Q: What does r²SCAN give for orthorhombic La1 N4 Ni1 Zr2 (Cmcm) (remark: metallic, and in good metals electrons carry most of the heat)?
A: The ratio of bulk modulus to shear modulus is 1.74, the longitudinal sound velocity vL is 7.14 km s⁻¹, the transverse wave speed cT is 4.07 km s⁻¹, the average sound velocity is 4.53 km s⁻¹, the Debye temp. is 577 K and the minimum lattice contribution to the thermal conductivity is 1.6 W/m·K.

Q: What does r²SCAN give for tetragonal Al1 Au5 Mg1 (P4/mmm)?
A: The V/N is 18 Å³ per atom.

Task: estimate the HSE06 + SOC result for cubic As1 Rh1 Te1 (P2_13).
Answer: undoped Seebeck coefficient at 600 K in the density-of-states scattering model 742 μV/K and undoped Seebeck coefficient at 900 K in the density-of-states scattering model 463 μV/K

Q: What does PBEsol+U+SOC give for C4H12CuN2O4 (P21/c) (at 1 GPa)?
A: The max. atomic spin moment ms is 0.637 μB and the highest atom-resolved orbital moment mL in absolute value is 0.039 μB.

Q: What does r2SCAN with HSE06 band edges give for an O-site vacancy in rock salt MgO (in the growth limit that most favours this defect) (remark: further charges may be stable)?
A: The E_form (EF at midgap) is 0.78 eV.

Task: estimate the HSE06 + SOC result for the In0.4375Ga0.5625As0.125P0.875/MgS0.75Se0.125Te0.125 interface, strained to GaAs (110).
Answer: valence-band offset (In0.4375Ga0.5625As0.125P0.875 minus MgS0.75Se0.125Te0.125) 1.072 eV, calculated energy gap of In0.4375Ga0.5625As0.125P0.875 1.813 eV and calculated energy gap of MgS0.75Se0.125Te0.125 3.281 eV

Task: estimate the r2SCAN+rVV10 result for monoclinic As4 Ca2 Na4 Sn1 (Cc).
Answer: 5s orbital population per Sn atom (occupied states) 1.2, centroid of the occupied Sn 5s PDOS (E_VBM = 0) -8.20 eV, 5p orbital population per Sn atom (occupied states) 2.5, 4s orbital population per As atom (occupied states) 1.7, centroid of the occupied As 4s PDOS (E_VBM = 0) -9.82 eV and 4p orbital population per As atom (occupied states) 4.5

Task: estimate the r²SCAN result for monoclinic Co1 Ir6 Pt1 (C2/m).
Answer: smallest iridium–iridium separation d_min 2.64 Å, dNN(Co–Ir) 2.65 Å and dNN(Ir–Pt) 2.71 Å

Task: estimate the r2SCAN with HSE06 band edges result for Mg on the Cu site in tetragonal Cu2 Mg1 O4 (I4_1/a) (chemical potential limit: equilibrium with host decomposition phases).
Answer: E_form at the VBM (q = -1) 3.61 eV

Task: estimate the r2SCAN with HSE06 band edges result for Al substituting for Hf in rhombohedral B6 Hf1 O18 Sr7 (R-3) (remark: further charges may be stable).
Answer: (0/−) acceptor level above the valence band 1.69 eV and (0/−) acceptor level below the conduction band 4.44 eV

Q: What does r2SCAN+rVV10 give for trigonal Ga1 Ge1 Sb1 (P-3m1) (300 K)?
A: The third- to second-order force ratio F3/F2 in percent at classical thermal displacements is 17, the percentage contribution of four-phonon processes to the scattering of heat-carrying phonons is 13 and the percent of lattice heat conduction due to interband phonon tunneling is 0.00.

Q: What does r2SCAN shifted to the HSE06 gap + SOC give for trigonal Ge1 Li1 Sb1 Te3 (P3m1)?
A: The real part of the refractive index at 589 nm with the electric field perpendicular to c is 5.67 and the nc(589 nm) is 7.30.

Task: estimate the HSE result for Cl substituting for O in rhombohedral N2 O2 Pt1 (R-3m).
Answer: (+/0) donor level above the valence band 1.63 eV and (+/0) donor level below the conduction band 1.72 eV

Task: estimate the GGA-PBEsol result for Sc substituting for Ba in cubic Ba1 Si2 (P4_332) (1 in every 8 substituted).
Answer: a-axis lattice constant 6.587 Å, average nearest-neighbor distance at the 8-coordinate dopant site 3.114 Å and ΔV_atom/V_atom -3.387 %

Task: estimate the r2SCAN + SOC result for Fe2RhIr9 (P4/mmm).
Answer: orbital magnetic moment of rhodium with spins along c 0.009 μB

Task: estimate the r2SCAN+rVV10 result for AlGaN2(100) (Pmc2_1) [wurtzite (11-20)]/TiP2S6(100) (Fdd2).
Answer: W_sep 0.64 J/m2, smallest cross-interface atomic separation 1.67 Å and interface dipole potential step ΔV -0.51 eV

Q: What does r2SCAN+rVV10 give for monoclinic Ge3 I8 Li2 (C2/m)?
A: The main component Vzz of the EFG tensor at Li is 0.023 ×10²¹ V/m², the quadrupole asymmetry parameter for lithium is 0.09, the modulus of the lithium nuclear quadrupole coupling e²Qq/h is 0.022 MHz and the highest nuclear quadrupole resonance frequency of lithium is 0.011 MHz.

Q: What does r²SCAN give for monoclinic Os1 Ru1 Te4 (P2/m)?
A: The main component Vzz of the EFG tensor at Ru is -3.76 ×10²¹ V/m², the quadrupole asymmetry parameter for ruthenium is 0.85, the modulus of the ruthenium nuclear quadrupole coupling e²Qq/h is 41.8 MHz and the highest nuclear quadrupole resonance frequency of ruthenium is 11.3 MHz.

Experiment gives unstrained MgTa2O6 (P42/mnm) a volume of 11.38 Å³/atom (diffraction).
Task: estimate the r²SCAN result for trirutile-type MgTa2O6 (uniaxial strain ∥ [110]: +1.5%).
Answer: V/N 12 Å³ per atom

Experimentally, LiVO3 (C2/c) has a band gap of 3.1 eV (powder, 295 K, diffuse reflectance).
Q: What does HSE give for LiVO3 (Cm)?
A: The calculated bandgap energy is 4.3 eV.

Task: estimate the r²SCAN result for Y3RhPt2In2Ge (Amm2).
Answer: 5s orbital population per In atom (occupied states) 1.1, In 5s-band center vs. EF (occupied states) -5.94 eV, 5p orbital population per In atom (occupied states) 2.2, In 5p-band center vs. EF (occupied states) -2.59 eV, 4s orbital population per Ge atom (occupied states) 1.4 and Ge 4s-band center vs. EF (occupied states) -9.00 eV

Q: What does r2SCAN+rVV10 give for Rb3LiTh2S6 (C2/m)?
A: The V/N is 29 Å³ per atom.

Task: estimate the PBE0 result for cubic H6 Rb1 Ru1 Y1 (F-43m) (remark: doubtful: the cell is unstable against strain in DFT).
Answer: C11 111.7 GPa, C12 33.62 GPa and C44 -36.81 GPa

Task: estimate the r²SCAN result for tetragonal Ag1 Ga3 In4 Sr2 (P-4m2).
Answer: calculated bandgap energy 0.0 eV

Task: estimate the r2SCAN+rVV10 with HSE06 band edges result for BaSnO3(110) (Pm-3m) with a CsF(100) (Fm-3m) overlayer, coincidence cell 4.
Answer: valence-band offset (CsF minus BaSnO3) -0.984 eV and conduction-band offset (CsF minus BaSnO3) 3.78 eV

Q: What does r2SCAN+U give for monoclinic K2 Mn1 O7 P2 (P2_1/c)?
A: The ratio of bulk modulus to shear modulus is 1.90, the longitudinal sound velocity vL is 5.75 km s⁻¹, the transverse wave speed cT is 3.20 km s⁻¹, the average sound velocity is 3.56 km s⁻¹, the Debye temp. is 445 K and the minimum lattice contribution to the thermal conductivity is 1.2 W/m·K.

Q: What does r2SCAN+U+rVV10 give for KTi2Cl6 (C2/m)?
A: The fully spin-polarised energy range at the top of the valence band is 2.82 eV and the fully spin-polarised energy range at the bottom of the conduction band is 1.55 eV.

Task: estimate the PBEsol, harmonic, on the crystal relaxed again in that result for tetragonal KCuF3 (I4/mcm) (remark: without LO-TO splitting).
Answer: highest optical phonon frequency at Γ 474 cm⁻¹

Task: estimate the r²SCAN result for monoclinic N35 S1 Sc30 Ta6 (Cm) (nonmagnetic calculation).
Answer: density 6.05 g/cc, E_coh 6.76 eV atom⁻¹ and electronic DOS g(EF) 0.208 per eV per atom

Task: estimate the PET-OMat-S (machine-learned potential) result for WPt2 (Immm) (remark: without LO-TO splitting).
Answer: highest optical phonon frequency at Γ 178 cm⁻¹

Task: estimate the r2SCAN+rVV10 result for K3Tl2US6 (P-1).
Answer: dNN(U–S) 2.53 Å, dNN(Tl–S) 2.78 Å and dNN(K–S) 3.06 Å

Q: What does HSE give for cubic ScF3(100) surface (a half layer of F termination above ScF2, from the bulk band edges)?
A: The surface ionization potential (IP) is 12.2 eV.